Calculated properties

With DFT (r2SCAN), we obtain for CsCl-type NiGa an intrinsic resistivity at 300 K of 10 μΩ-cm.
Calculations on triclinic CeB2O4Br (P-1, No. 2) with r2SCAN+U yield a total magnetic moment per atom of 0.1 Bohr magnetons per atom.
Calculations on tetragonal Ti2NbPd (P4/mmm, No. 123) with DFT (r2SCAN) yield a first-neighbor distance r(Ti–Pd) of 2.77 Å and a first-neighbor distance r(Ti–Nb) of 2.78 Å.
With DFT (r2SCAN), we obtain for trigonal CaZrIrO6 (P-31c, No. 163) a site-averaged Ir spin moment (incl. induced contributions) of 2.87 Bohr magnetons.
With DFT (r2SCAN), we obtain for NiPS3 (R-3) a site-averaged Ni spin moment (incl. induced contributions) of 1.89 Bohr magnetons.
With r2SCAN+U, we obtain for CaCu3MnRu3O12 (R-3) a η_Q(Mn) of 0.00, a magnitude of C_Q(Mn) of 4.34 MHz, a highest nuclear quadrupole resonance frequency of manganese of 1.30 MHz, a principal component of the electric field gradient at the ruthenium site of 2.85 ×10²¹ V/m², a η_Q(Ru) of 0.66 and a magnitude of C_Q(Ru) of 31.7 MHz.
Calculations on monoclinic MgAl2S4 (Pc, No. 7) with evGW0 from r2SCAN yield an E_g^dir (evGW₀) of 6.03 eV. Measurements on MgAl2S4 (Pnma) find an optical gap of 4.33 eV (at 13 K, by optical absorption, on a single crystal).
Calculations on orthorhombic Ba2GaTeSe5 (Cmc2_1, No. 36) with hybrid DFT (HSE06) yield a calculated SOC-corrected band gap of 0.00 eV.